Q: What does r2SCAN give for cubic ordered ZnSe₀.₇₅S₀.₂₅ [P4̄3m, #215]?
A: The hole Fröhlich coupling constant is 0.91 and the electron polaron coupling constant α is 0.42.

Task: estimate the PBEsol result for InGa3P2As2 [R3m].
Answer: volume per atom 22.7 Å^3/atom

Task: estimate the HISS result for cubic SrGeCl₆ [Fm3̄m, #225].
Answer: ν_H 0.344

Q: What does PET-MAD-S 1.6+D3(BJ) (machine-learned potential) give for cubic Ba₂LaAuO₆ [Fm3̄m, #225]?
A: The lowest zone-center optical phonon frequency (negative if imaginary) is -109.8 cm^-1.

Task: estimate the PBEsol result for HfFe4Zr [F-43m] (+2% uniaxial strain along [001], other dimensions held).
Answer: strain energy 4.070 meV atom⁻¹ and σ (uniaxial, tension positive) 4.956 GPa

Q: What does PBEsol give for orthorhombic NbCo₅PtAl [Amm2, #38]?
A: The formation energy per atom is -0.23 eV per atom.

Q: What does SCAN+rVV10 give for BiInSe3 [R3m]?
A: The formation energy per atom is -0.45 eV per atom.

Q: What does r2SCAN give for tetragonal BaMn₂As₂ [I4/mmm, #139]?
A: The computed minimum direct band gap is 0.79 eV.

Task: estimate the r²SCAN+rVV10 result for rhombohedral Ca₂PdSi [R3m, #160].
Answer: Bader volume averaged over Ca sites 27.3 Å^3, Bader volume averaged over Pd sites 30.4 Å^3 and Bader volume averaged over Si sites 29.0 Å^3

Task: estimate the r2SCAN result for CaLaSi2 [Pmc21].
Answer: elastic stiffness constant C11 128 GPa, elastic stiffness constant C12 29.3 GPa, elastic stiffness constant C13 40.6 GPa, elastic stiffness constant C22 118 GPa, elastic stiffness constant C23 37.9 GPa and elastic stiffness constant C33 119 GPa

Task: estimate the r²SCAN+rVV10 result for rhombohedral BaSrCuGe [R3m, #160].
Answer: interband imaginary permittivity ε″ at 3 eV 5.2 and interband imaginary permittivity ε″ at 5 eV 3.4

Task: estimate the r2SCAN result for hexagonal ordered Ti₂Ge₀.₅Si₀.₅C [P6̄m2, #187].
Answer: D(E_F) 0.37 per eV per atom

Task: estimate the r2SCAN result for monoclinic ordered Sc₀.₂₅Al₀.₇₅N [Cm, #8] (remark: signs depend on the cell's orientation).
Answer: Pockels coefficient r62 0.30 pm/V, Pockels coefficient r21 0.26 pm/V, Pockels coefficient r13 0.25 pm/V and Pockels coefficient r51 0.23 pm/V

Q: What does r²SCAN with HSE06 band edges give for a Li-on-Sr substitution (LiSr) in tetragonal perovskite SrSnO₃ (in the growth that favours it most)?
A: The midgap formation energy is 1.70 eV.

Q: What does r2SCAN give for triclinic Ru₃As₇P₅ [P1, #1] (+2% uniaxial strain along [010])?
A: The strain energy is 4.135 meV atom⁻¹ and the σ (uniaxial, tension positive) is 3.761 GPa.

Q: What does HISS give for monoclinic TaSb₄ [C2/c, #15] (on the lattice of VSb4) (remark: doubtful: it relaxed to a cell whose proportions differ from the given one's by over 8%)?
A: The density of states within about 0.2 eV of the Fermi energy is 0.418 states/eV per atom.

Task: estimate the r²SCAN+rVV10 result for the (111) surface of K2PbSnIBrCl4 [P-1].
Answer: surface energy per unit area 0.23 J/m^2

Task: estimate the r2SCAN result for monoclinic TiTaSbO₆ [C2, #5].
Answer: magnetic moment 0.00 μB per atom

Q: What does PBEsol+DMFT give for trigonal WMo₂S₅Te [P3m1, #156]?
A: The largest paramagnetic-state d-shell local moment at long times is 0.047 μ_B and the maximum instantaneous local moment of a d shell is 1.751 μ_B.

Q: What does r2SCAN give for BaSrGa2Si2 [P63/mmc]?
A: The zz component of the Ba electric-field-gradient tensor in its principal axis system is -2.73 ×10²¹ V/m², the η_Q(Ba) is 0.00, the magnitude of the Ba quadrupole coupling constant is 15.6 MHz, the maximum barium nuclear quadrupole resonance (NQR) frequency is 7.79 MHz, the zz component of the Sr electric-field-gradient tensor in its principal axis system is 1.41 ×10²¹ V/m² and the η_Q(Sr) is 0.00.

Q: What does AMSET without the carriers' screening of phonons (r²SCAN's bands fitted to HSE06's, with spin-orbit coupling) give for chalcopyrite CuBSe₂ (temperature: 900, bands: hse06, carriers: electrons, doping: 19)?
A: The AMSET-predicted Seebeck coefficient α at 900 K for 10¹⁹ cm⁻³ electron doping is -394 μV/K, the peak n-type thermoelectric power factor S²σ at 900 K from AMSET is 54.4 μW/(cm K²), the n-type PF_max at 900 K (AMSET, best axis) is 64.1 μW/(cm K²), the thermoelectric power factor (PF) anisotropy ratio, best/worst axis, with electron doping optimised for the best axis (AMSET, T = 900 K) is 1.3 and the ZT at optimal n-type doping (T = 900 K, assumed κ_L) is 1.49.

Task: estimate the r²SCAN+rVV10 result for orthorhombic CsAgNpS₃ [Cmcm, #63].
Answer: formation energy per atom -1.47 eV per atom

Task: estimate the HSE06 result for a vacancy of Mo next to interstitial H in 2H-MoS2 [P63/mmc] (remark: v_Mo–H_i(-3) may not be converged).
Answer: magnetic moment (q = -3) 0 μ_B

Task: estimate the r²SCAN+U result for trigonal GdCrTeO₆ [P3̄1c, #163].
Answer: largest sphere-integrated spin magnetic moment 6.88 μ_B and min E(other magnetic orders) − min E(altermagnetic orders) -2.8 meV per magnetic atom

Task: estimate the r2SCAN result for Ba4AgZn3 [Pmm2].
Answer: real part of the dielectric constant at a wavelength of 633 nm -8.6 and optical dielectric constant (imaginary part, 633 nm) 13

Task: estimate the HSE06 result for OsTe2 [Pa-3].
Answer: volume per atom 21.8 Å^3/atom
Measurements on OsTe2 (Pa-3) find a volume of 21.81 Å³/atom (diffraction).

Task: estimate the r2SCAN result for rhombohedral Ba₂SrPt₉ [R3̄m, #166].
Answer: PDOS(E_F) of barium 5d orbitals per eV per atom of Ba 0.14, PDOS(E_F) of strontium 4d orbitals per eV per atom of Sr 0.10 and PDOS(E_F) of platinum 5d orbitals per eV per atom of Pt 0.63

Task: estimate the HSE06 result for cubic HfW [Fd3̄m, #227].
Answer: lowest zone-center optical phonon frequency (negative if imaginary) 105.8 cm^-1

Q: What does r²SCAN+rVV10 and r²SCAN give for Ga4Se3S [P63mc]?
A: The Frohlich coupling strength for holes is 0.600, the binding energy E_pol of a hole polaron is 20 meV, the hole polaron effective mass is 0.46 m_e and the average LO phonon energy is 34 meV.

Q: What does r2SCAN give for cubic PtN₂ [Pa3̄, #205] (+0.8% biaxial strain in the (001) plane)?
A: The ε(0) is 20.3.

Q: What does r2SCAN give for cubic SrAg₄Bi [F4̄3m, #216]?
A: The bulk modulus B is 66 GPa.

Task: estimate the r2SCAN result for antiperovskite Nd₃InN.
Answer: interband imaginary permittivity ε″ at 0.5 eV 0.04, interband imaginary permittivity ε″ at 0.75 eV 0.45, interband imaginary permittivity ε″ at 1 eV 8.9, interband imaginary permittivity ε″ at 1.25 eV 18, interband imaginary permittivity ε″ at 1.5 eV 20 and interband imaginary permittivity ε″ at 2 eV 32